First-principles data

LiCdBO₃ (P1̄, #2) by DFT-r2SCAN → high-frequency relative permittivity 3.12, ionic permittivity 4.38, optical refractive index 1.77, birefringence Δn 0.096, optical reflectivity at photon energies below Eg 0.077, clamped-ion polarisability 6.49 Å³ per formula unit
MnV₂TeO₇ (P1̄, #2) by DFT-HSE06 → high-frequency relative permittivity 4.37, optical refractive index 2.09, birefringence Δn 0.153, optical reflectivity at photon energies below Eg 0.124, clamped-ion polarisability 18.2 Å³ per formula unit
Sr₄Ti₃O₁₀ (I4/mmm, #139) by DFT-r2SCAN → high-frequency relative permittivity 5.10, optical refractive index 2.26, birefringence Δn 0.039, optical reflectivity at photon energies below Eg 0.149, clamped-ion polarisability 29.6 Å³ per formula unit, ωLO,max 750 cm⁻¹ [experiment: electronic permittivity = 4.7 (powder, infrared reflectivity fit)]
clinopyroxene SrMnGe₂O₆ by DFT-HSE06 → high-frequency relative permittivity 3.28, optical refractive index 1.81, birefringence Δn 0.040, optical reflectivity at photon energies below Eg 0.083, clamped-ion polarisability 13.5 Å³ per formula unit
Ca₄MnF₁₀ (R3̄m, #166) by DFT-HSE06 → high-frequency relative permittivity 2.18, optical refractive index 1.47, birefringence Δn 0.002, optical reflectivity at photon energies below Eg 0.037, clamped-ion polarisability 13.1 Å³ per formula unit
TiWO₅ (P4/n, #85) by r²SCAN+U → high-frequency relative permittivity 4.81, min. optical phonon freq. (Γ point) 75 cm⁻¹, highest zone-centre phonon wavenumber with the longitudinal-optical (LO) correction 1021 cm⁻¹, lowest polar phonon frequency 217 cm⁻¹, static birefringence 2.58
Hg₃ZrS₂Cl₆ (P2₁/c, #14) by DFT-HSE06 → high-frequency relative permittivity 4.26, optical refractive index 2.06, birefringence Δn 0.177, optical reflectivity at photon energies below Eg 0.121, clamped-ion polarisability 38.6 Å³ per formula unit
K₂TiSi₃O₉ (R3, #146) by DFT-r2SCAN → high-frequency relative permittivity 2.81, ionic permittivity 7.02, optical refractive index 1.68, birefringence Δn 0.056, optical reflectivity at photon energies below Eg 0.064, clamped-ion polarisability 19.3 Å³ per formula unit